[DFT-PBE] Ti2AlC MAX phase [P63/mmc], at 10 GPa: mean atomic volume = 13.1 Å³ per atom
[DFT-PBE] Bi2DyO4Br [P4/mmm]: density = 8.38 g/cm³, energy relative to competing phases = -54 meV per atom
[MEAM (force field)] Pt2Al3 [P-3m1], +0.5% uniaxial strain along [0001]: mean atomic volume = 16.3 Å³ per atom
[r2SCAN, from the optical spectrum] Al4AuNi [I41/amd]: intraband plasma energy ħω_p = 7.17 eV
[r2SCAN with independent particles and HSE06's gap, where absorption reaches 1 per μm] CdSiSe2S [C2221] (remark: by direct transitions alone, 0.17 eV above the indirect gap): threshold energy hν for an absorption coefficient of 1 per micron = 3.36 eV
[DFT (r2SCAN)] AuRb3C4 [R-3m]: mean atomic volume = 27.4 Å³ per atom
[DFT-PBE] rocksalt MgS [Fm-3m]: Hill shear modulus = 52.25 GPa, Hill Young's modulus E_H = 127.2 GPa, elastic stiffness coefficient c11 = 140.7 GPa, elastic stiffness coefficient c12 = 41.87 GPa, elastic stiffness coefficient c44 = 54.23 GPa
[hybrid DFT (HSE06)] CsN3 [C2/m]: calculated direct band gap = 5.60 eV
[DFT-PBE] AlB2-type PuB2 [P6/mmm]: magnetization M = 0.00 Bohr magnetons per atom
[r2SCAN+rVV10] WSTe, sheet, two layers, turned 180°, S over W (remark: doubtful): CBM depth below vacuum = 3.06 eV
[DFT (r2SCAN)] FeReB [Pnma], ISPIN = 1: density = 14.25 g/cm³, E_coh = 6.23 eV atom⁻¹, electronic DOS g(E_F) = 0.541 per eV per atom
[DFT (r2SCAN)] SrLaBi [Imm2]: average nearest-neighbor distance around La (CN = 5) = 3.500 Å
[DFT (r2SCAN)] HfAs [Fm-3m]: electrical resistivity due to phonon scattering at 300 K in the direction of highest conductivity, calculated with r²SCAN = 44.01 μΩ·cm, r2SCAN electrical resistivity anisotropy ratio (max/min) = 1, ρ_ph(77 K) from Ziman's formula with r2SCAN = 10.01 μΩ·cm, phonon-limited temperature coefficient of resistivity α (r2SCAN, 300 K) = 0.34 % per K, Drude relaxation time at 300 K (r2SCAN) = 2.5 fs, unscreened plasma frequency ω_p from the r²SCAN functional = 6.64 eV
[DFT (r2SCAN)] Be5Rh4 [P-31m]: density = 8.13 g/cm³, energy relative to competing phases = 22 meV per atom, E_coh = 5.15 eV atom⁻¹, electronic DOS g(E_F) = 0.36 per eV per atom
[MACE-MPA-0 (machine-learned potential)] Zr3RuN4 [I4/mmm]: elastic stiffness coefficient c44 = 84.54 GPa, Poisson's ratio ν_H in the Hill approximation = 0.317, polycrystalline longitudinal elastic wave velocity v_l = 6.763 km s⁻¹, polycrystalline transverse sound velocity = 3.504 km s⁻¹, Debye characteristic temperature from elastic data = 516.1 K
[G0W0 from r2SCAN] Ir2S3 [Pbcn]: smallest vertical quasi-particle gap at the G₀W₀ level with an r²SCAN reference = 1.60 eV, r2SCAN-based G0W0 direct–fundamental gap difference = 0.07 eV
[DFT-PBE] CuK2P [Cmcm]: density = 2.67 g/cm³, energy relative to competing phases = -24 meV per atom, E_coh = 2.53 eV atom⁻¹
[Boltzmann transport with scattering in proportion to the density of states (r2SCAN's bands fitted to HSE06's, with spin-orbit coupling)] NbAlBa2O6 [P-3m1], temperature: 600, bands: hse06, doping: 21: Seebeck coefficient at 600 K and an electron concentration of 10²¹ cm⁻³ with a scattering rate proportional to the density of states = 1 μV K⁻¹, thermopower at 600 K for hole doping of 10²¹ cm⁻³ in the DOS scattering model = 79 μV K⁻¹
[DFT (r2SCAN)] SnAlK [P4/nmm]: intrinsic resistivity at 300 K = 59.8 μΩ·cm
[r2SCAN+rVV10] InHgCuI6 [Cc]: mean atomic volume = 43.5 Å³ per atom
[r2SCAN+rVV10] NiCN2 [R-3m]: mean atomic volume = 9.7 Å³ per atom [experiment: NiCN2 (P63/mmc): volume = 9.98 Å³/atom (293 K, diffraction)]
[PET-OMAD-S (machine-learned potential)] half-Heusler SnCuMg: Hill shear modulus = 36.54 GPa, Hill Young's modulus E_H = 92.86 GPa, elastic stiffness coefficient c11 = 113.9 GPa, elastic stiffness coefficient c12 = 44.28 GPa, elastic stiffness coefficient c44 = 37.75 GPa, Poisson's ratio ν_H in the Hill approximation = 0.271
[r2SCAN+rVV10] PaCsO3 [Pm-3m]: density = 7.94 g/cm³, energy relative to competing phases = -138 meV per atom, E_coh = 6.59 eV atom⁻¹
[DFT-PBEsol] Sn2Nb3ZrC2 [P3m1]: mean atomic volume = 16.0 Å³ per atom